DFT results

crystal, symmetry, system, functional, remark, result, expt.
PdAuAgIn, "I-4m2, no. 119", -2.4% (100) biaxial strain, SevenNet-0 (machine-learned potential), without LO-TO splitting, top optical phonon 142 cm-1, -
ZnInAl, "P4/nmm, no. 129", -, PET-OMAD-S (machine-learned potential), -, volume 19 Å³/atom, -
CaSnO3, R-3, "(11-20) surface, 8.3 Å film", r2SCAN+rVV10, -, surface electron affinity 3.9 eV, -
NaPbBr2Cl, "Cmcm, no. 63", -, r2SCAN+rVV10 shifted to the HSE06 gap, -, refractive index at long wavelengths 2.06; electronic permittivity 4.26; refractive index at 589 nm 2.14; birefringence at long wavelengths 0.106; birefringence at 589 nm 0.132; Abbe number 20, -
Ba2BiFeO6, "Fm-3m, no. 225", -, r2SCAN+U, -, bulk over shear modulus 1.68; longitudinal sound speed 5.82 km/s; transverse sound speed 3.35 km/s; mean sound speed 3.72 km/s; Debye temperature 458 K; minimum lattice thermal conductivity 1.2 W/(m K), -
YInAlN3, P21, "Ti substituting for Y, 1 in 6", r²SCAN, -, lattice constant a 6.011 Å; lattice constant b 5.363 Å; lattice constant c 6.029 Å; mean distance from the doped site to its 4 nearest neighbours 1.977 Å; change in volume per atom -1.299 %, -
Ba4PdSi3, "Pmm2, no. 25", -, r²SCAN, -, unscreened plasma energy of free electrons 2.09 eV; least unscreened plasma energy over polarisations 0.67 eV; lowest plasmon 9.60 eV; sunlight absorbed by an opaque piece 55 %; daylight through a 10 nm film 35 %; width of hyperbolic range 0.28 eV, -
Sc6Sn2ON, "Fm-3m, no. 225", 119Sn Mössbauer spectroscopy, r²SCAN, -, isomer shift against CaSnO3 or SnO2 (Sn) 1.55 mm/s; quadrupole splitting (Sn) 0.00 mm/s, -
RuGa2Al6, "P31m, no. 157", "neutral vacant Ga site, pure-element reservoirs, 27-atom supercell", TPSS, doubtful: it includes the strain energy of another functional's geometry, defect formation energy 1.4 eV, -
Ni9RuGa2, P4/mmm, -, r²SCAN, -, shear modulus 92.5 GPa; Young's modulus 241 GPa; Poisson ratio 0.30; density 9.46 g/cm³; hydrostatic bulk modulus 205 GPa; universal anisotropy index 0.87, -
CuAlCr2Rh2S8, "Imm2, no. 44", -, r²SCAN, -, density 4.51 g/cm³; energy above competing phases 0 meV/atom; cohesive energy 4.38 eV/atom, -
Ni3Pd2AuSe8, "R3m, no. 160", -, r²SCAN, -, states at Fermi level with spin-orbit coupling 0.44 per eV per atom, -
NaAuIn2, "Cmcm, no. 63", -, r²SCAN, -, width of hyperbolic range 0.00 eV; mean interband ε2 from 800 to 2500 nm 37, -
InGa2AlO6, "P-1, no. 2", -, r²SCAN, -, density 5.70 g/cm³; energy above competing phases 23 meV/atom; cohesive energy 5.18 eV/atom, -
Ti2S3, "R-3m, no. 166", -, LDA, without LO-TO splitting, top optical phonon 401 cm-1, -
NbPd2, Immm, "V substituting for Nb, 1 in 9", r²SCAN, -, density of states within about 0.4 eV of the Fermi level 0.629 states/eV per atom, -
(HfO2)0.52(La2O3)0.13(TiO2)0.249(SiO2)0.102 glass, -, -, r2SCAN+rVV10, a learned potential made the glass, density 7.033 g/cm³; Young's modulus 122.831 GPa; mean coordination of the cations 6.330; mean bond length 2.165 Å; formation energy -3.604 eV/atom, -
rhombohedral MoB2 (10-14) on top of hexagonal ZnS (10-10), -, -, r2SCAN+rVV10, this method failed a lab check: work of separation, work of separation 1.15 J/m², -
Co2Ni3, "R-3m, no. 166", -, r2SCAN with spin–orbit coupling, -, spin magnetisation 1.27 T, "Ni0.6Co0.4 (alloy, fcc, Fm-3m): saturation magnetisation 1.16 T"
Ti4Al2CO, "P-3m1, no. 164", -, Boltzmann equation in r2SCAN, -, "share of the lattice thermal conductivity that is tunnelling between modes at 300 K by the Boltzmann equation in r2SCAN 0.62 %; mean width of the phonons, as a share of their frequency, at 300 K by the Boltzmann equation in r2SCAN 0.54 %", -
NaSbO3, "Cmcm, no. 63", -, r²SCAN, -, volume 11 Å³/atom, NaSbO3 (R-3): volume 12.92 Å³/atom (diffraction)
Y3CoSi3, "C2/m, no. 12", -, r²SCAN, -, states at the Fermi level per eV per atom of its element (Y 4d) 0.71; states at the Fermi level per eV per atom of its element (Co 3d) 0.58; states at the Fermi level per eV per atom of its element (Si 3p) 0.20, -
C8H16CdCl4N6, "P-1, no. 2", -, HSE06, -, computed least direct gap 4.91 eV; computed band gap with spin-orbit coupling 4.89 eV, -
BaSrSi, "Pnma, no. 62", -, r²SCAN, -, quadrupole coupling size (Sr) 23.7 MHz; highest NQR line (Sr) 3.94 MHz; field gradient Vzz (Si) -0.60 ×10²¹ V/m²; field gradient's asymmetry (Si) 0.93, -